* ordered In0.75Al0.25N (R-3m, #166), (11-20) facet, 4.8 Å film: MACE-MPA-0 (machine-learned potential) surface energy per unit area 1.53 J/m²
* silver manganese indium telluride AgMnInTe3 (Cm, #8), spins 120° spiral: DFT (PBEsol) largest local magnetic moment (spin contribution) 4.072 μ_B, energy relative to the solution from a ferromagnetic initial guess -65.09 meV per Mn atom
* Ti2CrMn5B2 (P4/mbm): r²SCAN+SOC orbital magnetic moment of titanium with spins along c -0.009 μ_B, orbital magnetic moment of chromium with spins along c -0.015 μ_B, local orbital moment on Ti for spin quantisation along the a axis -0.008 μ_B
* amorphous ZrO2, interstitial Ti, mean over sites: HSE06 hybrid DFT (remark: this method failed its lab check; a learned potential made the glass; only 3 of 6 sites gave a value) effective U for charge state +1 0.21 eV
* Pb4MgTi2WO12 (I4/mmm): r2SCAN meta-GGA cell volume per atom 12.5 Å³/atom
* GeWF6 (R-3, #148): r²SCAN+U absolute local spin moment on W including SOC 0.93 μ_B
* elemental bismuth-I, +2% biaxial strain in the (10-10) plane: PET-OMAD-S (machine-learned potential) cell volume per atom 35.1 Å³/atom [experimental value: unstrained Bi (R-3m): volume 35.38 Å³/atom (diffraction)]
* C19H13ClO2 (P2_1, #4): r²SCAN+rVV10 average Bader volume per C atom 10.2 Å3, average Bader volume per H atom 6.2 Å3, average Bader volume per O atom 16.3 Å3, average Bader volume per Cl atom 30.0 Å3